Computed values

According to r2SCAN, Co5Si6 (Immm) has a bulk modulus K of 220 GPa.
According to r2SCAN, Ir3HfB4 (No. 176) has an average volume per atom of 10.9 A^3/atom. As measured, it has a volume of 10.75 Å³/atom (diffraction).
According to HSE06, C5H11NO2S (No. 15) has a calculated band gap Eg of 5.03 eV.
At the PBEsol level, InRu2W (No. 123) shows a ΘD (elastic) of 337.8 K.
According to SevenNet-0 (machine-learned potential), ZrCu2Na2Te4 (No. 12) has an average volume per atom of 26.2 A^3/atom.
According to r2SCAN+U, V3Sc2O8 (No. 2) has a u_rms(Sc) along a at 298 K of 0.065 angstrom, an rms displacement of Sc along the b axis at 298 K of 0.062 angstrom, a 298 K rms displacement ⟨u_c²⟩^(1/2) of scandium atoms of 0.061 angstrom, a u_rms(V) along a at 298 K of 0.061 angstrom, an rms displacement of V along the b axis at 298 K of 0.061 angstrom and a 298 K rms displacement ⟨u_c²⟩^(1/2) of vanadium atoms of 0.061 angstrom.
At the r2SCAN and r2SCAN+rVV10 level, BeK4P2 (No. 166) shows a maximum polar LO phonon wavenumber of 900 cm^-1.
At the r2SCAN level, Nb2GeB (No. 194) shows a partial DOS of Nb 4d states at EF per eV and Nb atom of 0.77, a partial DOS of Ge 4s states at EF per eV and Ge atom of 0.008, a partial DOS of Ge 4p states at EF per eV and Ge atom of 0.28 and a partial DOS of B 2p states at EF per eV and B atom of 0.067.